Computed values

Q: What does DFT (r2SCAN) give for hexagonal yttrium selenide fluoride in P6_3/mmc, no. 194?
A: The lowest optical phonon at the zone centre (negative if imaginary) is 103.5 cm⁻¹, the mean lattice thermal conductivity at 300 K is 5.197 W/(m K), the lattice thermal conductivity across the c axis at 300 K is 4.982 W/(m K), the lattice thermal conductivity along the c axis at 300 K is 5.626 W/(m K) and the mean lattice thermal conductivity at 300 K with a single isotope of each element is 5.316 W/(m K).

Task: estimate the r2SCAN+rVV10 result for monoclinic BaBSe3 in P2_1/c, no. 14.
Answer: mean Bader charge (Ba) 1.48 e, mean Bader charge (B) 0.87 e and mean Bader charge (Se) -0.78 e

Q: What does DFT (r2SCAN) give for ZrTiBi in Cmcm?
A: The absorption of a small sphere in water (400 to 700 nm) is 13 μm²/μm³ and the absorption of a small sphere in water (700 to 1350 nm) is 4.8 μm²/μm³.

Task: estimate the DFT (r2SCAN) result for tetragonal La2Pt3AgGa4 in P-4m2, no. 115.
Answer: colour CIELAB (L*) 79, colour CIELAB (a*) 3, colour CIELAB (b*) 5 and colour CIELAB (C*) 5

Q: What does BEEF-vdW give for Fe substituting for Ga in SC16 GaAs in Pa-3 (1 in 16) (remark: doubtful: the moment doesn't fit the electron count, so bands are partly filled on this k-mesh)?
A: The net spin moment of the cell is 4.392 μB and the largest spin moment on one atom is 3.169 μB.

Task: estimate the DFT (r2SCAN) result for orthorhombic cobalt monosilicide in Cmcm, no. 63.
Answer: formation energy -0.2 eV per atom
In experiments on CoSi (FeSi type, P213), the formation enthalpy is -24 kcal/mol.

Q: What does r2SCAN+rVV10 give for trigonal KTmGeCl6 in P312, no. 149?
A: The formation energy is -2.0 eV per atom.

Task: estimate the hybrid DFT (HSE06) result for ZnSc2S4 in Pnma.
Answer: calculated least direct gap 2.69 eV and calculated band gap with spin-orbit coupling 2.67 eV
Experimentally, ZnSc2S4 (Fd-3m) has a band gap of 2.07 eV (powder, diffuse reflectance) and an optical gap of 2.1 eV (at 300 K, by optical measurement).